LaPdTl (P-62m)
functional: r2SCAN meta-GGA
energy above the ground-state hull: 0.0 meV/atom
cohesive energy Ec: 4.12 eV per atom
density of states at the Fermi energy: 0.71 per eV per atom
γ_bare: 5.04 mJ/(mol K²)
D_calc: 10.11 g/cm3
formation energy with SOC: -0.779 eV per atom

FePt (Cm)
functional: r2SCAN meta-GGA
energy above the ground-state hull: 92 meV/atom
cohesive energy Ec: 5.42 eV per atom
density of states at the Fermi energy: 0.63 per eV per atom
γ_bare: 2.96 mJ/(mol K²)
D_calc: 14.84 g/cm3
formation energy with SOC: -0.235 eV per atom
lab value: FePt (P4/mmm): formation enthalpy = -45.9 kJ/mol; FePt (tetraferroplatinum, P4/mmm): density = 15.07 g/cm³

InSrZn (P63/mmc, no. 194)
functional: r2SCAN meta-GGA
energy above the ground-state hull: 30 meV/atom
cohesive energy Ec: 2.31 eV per atom
density of states at the Fermi energy: 0.51 per eV per atom
γ_bare: 3.63 mJ/(mol K²)
D_calc: 5.38 g/cm3

Ge2Pd8S (C2/m, no. 12)
functional: r2SCAN meta-GGA
energy above the ground-state hull: 47 meV/atom
cohesive energy Ec: 4.32 eV per atom
density of states at the Fermi energy: 0.35 per eV per atom
γ_bare: 9.0 mJ/(mol K²)
D_calc: 10.33 g/cm3